{"formula": "AlGaZn2Ba", "sg": "I4mm, tetragonal", "xc": "r2SCAN meta-GGA", "volume per atom [Å3/atom]": 22.3}
{"formula": "double perovskite MoMgSr2O6", "sg": "I4/m, tetragonal", "xc": "r2SCAN meta-GGA", "volume per atom [Å3/atom]": 12.3, "lab value": "MoMgSr2O6 (P-1): volume = 12.27 Å³/atom (diffraction)"}